Computed values

crystal  symmetry  case  method  volume [Å³ per atom]  experiment
Ba2N2Br  C2/c, #15  -  DFT-r2SCAN  25.0  -
Rb3Ac2NpS6  C2/m  -  r2SCAN+rVV10  31.2  -
Sc3Se2S2  C2/m, #12  -  DFT-r2SCAN  21.3  -
WPt5  P-62m, #189  -  DFT-r2SCAN  15.3  -
TbRu2B2  I4/mmm, #139  -  PET-OMat-S (machine-learned potential)  14.9  -
SrCaCdP2  Cmc21  -  DFT-r2SCAN  25.0  -
Na2Ti3O7  P21/m  -  DFT-r2SCAN  12.0  volume = 12.16 Å³/atom (diffraction)
HfZrTiNi2Pd2As4  Pm  -  DFT-r2SCAN  16.7  -
Zr6BBi2  P-62m, #189  -  DFT-r2SCAN  21.4  -
Zr3Cu2  I4/mmm  -  DFT-r2SCAN  18.5  -
Fe4Ni5Pd2  C2/m, #12  -  DFT-r2SCAN  12.0  -
Hg4CdSe2Te3  Imm2, #44  -1% biaxial strain in the (010) plane  Stillinger-Weber (force field)  31.1  -
Mg2HfVO6  P1, #1  -  r2SCAN+U  10.6  -
AgIn4SbSe8  R3m, #160  -  r2SCAN+rVV10  26.8  -
Sc4Co3Ir  Pmmm  -  DFT-r2SCAN  15.8  -
CsNa2SbS4  I-42m, #121  -  r2SCAN+rVV10  29.3  -